Q: What does LDA give for NiTi in P21/m (-1% uniaxial strain along [100])?
A: The atomic volume is 13 Å3/atom.
As measured, unstrained NiTi (P21/m) has a volume of 13.70 Å³/atom (diffraction).

Q: What does PET-OMat-S+D3(BJ) (machine-learned potential) give for BFCl2 in Cmcm, orthorhombic (under 6 GPa pressure)?
A: The lowest zone-center optical phonon frequency (negative if imaginary) is 73.91 cm-1.

Task: estimate the HSE06 result for Pa(SeO3)2F in C2/c, monoclinic.
Answer: computed band gap 4.4 eV

Q: What does r2SCAN+D3(BJ)-ATM give for W2Pd4CdAu in R-3m (1 + 1 superlattice) (remark: doubtful: it includes the strain energy of another functional's geometry)?
A: The enthalpy of formation is 0.0 eV/atom.

Q: What does HSE06 + spin-orbit coupling give for electrons in Sr2RuH6 in Fm-3m?
A: The S (900 K, doping 1e+18 cm⁻³) is -704 μV K⁻¹, the S (900 K, doping 1e+19 cm⁻³) is -506 μV K⁻¹, the S (900 K, doping 1e+20 cm⁻³) is -310 μV K⁻¹ and the S (900 K, doping 1e+21 cm⁻³) is -136 μV K⁻¹.

Q: What does r²SCAN give for ScHfIn6 in P4/mmm, tetragonal?
A: The Sc 3d PDOS at E_F (states/eV/Sc atom) is 0.49, the Hf 5d PDOS at E_F (states/eV/Hf atom) is 0.51, the In 5s PDOS at E_F (states/eV/In atom) is 0.077 and the In 5p PDOS at E_F (states/eV/In atom) is 0.15.

Task: estimate the r2SCAN+rVV10 result for YPO4 (110) (I41/amd) covered by YOF (0001) (R-3m).
Answer: ideal work of separation 0.90 J/m2, smallest cross-interface atomic separation 2.13 Å and interface dipole Δ -0.79 eV

Q: What does r2SCAN + spin-orbit coupling give for KAuTe in P63/mmc, hexagonal (remark: The undoped crystal's own electrons and holes change the coefficient by 10 μV/K or more up to 10²⁰ per cm³ at 300 K, up to 10²⁰ at 600 K and up to 10²⁰ at 900 K, and the second set's often at heavier doping and lower temperature too. Those values, of which some even have their sign reversed, hang on the overlap, and on giving electrons and holes the same relaxation time. r2SCAN can close a real gap)?
A: The undoped electrical conductivity over relaxation time along the a axis at 300 K is 8.6 ×10¹⁸ per Ω m s, the undoped electrical conductivity over relaxation time along the a axis at 600 K is 15 ×10¹⁸ per Ω m s, the undoped electrical conductivity over relaxation time along the a axis at 900 K is 21 ×10¹⁸ per Ω m s, the intrinsic σ/τ along c at 300 K is 0.15 ×10¹⁸ per Ω m s and the intrinsic σ/τ along c at 900 K is 0.21 ×10¹⁸ per Ω m s.